Net moment: calculated and measured

### full-Heusler Co2TiGa
| source | value | notes |
|---|---|---|
| PBE | 0.25 μB/atom | calculated |
| r2SCAN | 0 μB/atom | calculated |
| LDA | 0.168 μB/atom | calculated |
| experiment | 0.188 μB | saturation moment per atom, at 4.2 or 5 K |
| experiment | 0.1875 μB | saturation moment per atom |
| experiment | 0.2 μB | saturation moment per atom, L2_1 |

### CrVF5 (C2/c)
| source | value | notes |
|---|---|---|
| r2SCAN | 0 μB/atom | calculated |
| PBE+U | 0 μB/atom | calculated |
| r2SCAN+U+rVV10 | 0 μB/atom | calculated |
| experiment | 0.123 μB | saturation moment per atom |

### half-Heusler MnPdSb (F-43m)
| source | value | notes |
|---|---|---|
| r2SCAN+rVV10 | 1.4 μB/atom | calculated |
| PBEsol | 1.35 μB/atom | calculated |
| PBE | 1.361 μB/atom | calculated |
| experiment | 1.32 μB | saturation moment per atom, C1b |

### greigite (Fe3S4) (Fd-3m)
| source | value | notes |
|---|---|---|
| r2SCAN+rVV10 | 0.567 μB/atom | calculated |
| r2SCAN | 0.569 μB/atom | calculated |
| experiment | 0.5343 μB | saturation moment per atom, powder, 5 K, magnetometry |
| experiment | 0.4843 μB | saturation moment per atom, powder, 10 K, magnetometry |
| experiment | 0.534 μB/atom | at 5 K, from the saturation magnetisation, on a powder of microcrystals |

### BiUTe (P4/nmm)
| source | value | notes |
|---|---|---|
| PBEsol | 0.891 μB/atom | calculated |
| r2SCAN | 0.936 μB/atom | calculated |
| LDA | 0.858 μB/atom | calculated |
| experiment | 0.7333 μB | saturation moment per atom, single crystal, along c, 2 K, VSM magnetisation against field |

### ErTi2Ga4 (I4/mmm)
| source | value | notes |
|---|---|---|
| r2SCAN | 0.42 μB/atom | calculated |
| OFR2 | 0.395 μB/atom | calculated |
| PBEsol | 0.368 μB/atom | calculated |
| experiment | 1.286 μB | saturation moment per atom, magnetisation |

### A-site-ordered perovskite BaLaCo2O6
| source | value | notes |
|---|---|---|
| r2SCAN | 0.472 μB/atom | calculated |
| r2SCAN+U | 0 μB/atom | calculated |
| experiment | 0.3 μB | saturation moment per atom, 5 K, SQUID magnetometry |
| experiment | 0.4 μB | saturation moment per atom, 5 K, SQUID magnetometry |

### MnPtGa (F-43m)
| source | value | notes |
|---|---|---|
| r2SCAN | 0 μB/atom | calculated |
| experiment | 1.06 μB | saturation moment per atom, C1_b half-Heusler |

### 3C-BaRuO3
| source | value | notes |
|---|---|---|
| PBE | 0.416 μB/atom | calculated |
| HSE06 | 0.4 μB/atom | calculated |
| PBEsol | 0.288 μB/atom | calculated |
| experiment | 0.16 μB | saturation moment per atom, 3C cubic perovskite |

### Fe2CrSi (Fm-3m)
| source | value | notes |
|---|---|---|
| PBEsol | 0.497 μB/atom | calculated |
| PBE | 0 μB/atom | calculated |
| r2SCAN | 0 μB/atom | calculated |
| experiment | 0.5125 μB | saturation moment per atom, polycrystal, 5 K, saturation magnetisation |

### Gd3Ni7B2 (P63/mmc)
| source | value | notes |
|---|---|---|
| r2SCAN | 0.598 μB/atom | calculated |
| PBE+U | 1.785 μB/atom | calculated |
| experiment | 1.74 μB | saturation moment per atom, 4.2 K, at 7 T |

### Co2B (I4/mcm)
| source | value | notes |
|---|---|---|
| PBEsol | 0.596 μB/atom | calculated |
| PBE | 0.69 μB/atom | calculated |
| PBE0 | 0.967 μB/atom | calculated |
| experiment | 0.54 μB/atom | at a low temperature, by magnetometry, on a single crystal |
| experiment | 0.5222 μB | saturation moment per atom, single crystal, easy-axis spontaneous magnetization from Arrott-Belov plots |
| experiment | 0.507 μB | saturation moment per atom, Al2Cu type, bulk magnetic measurements |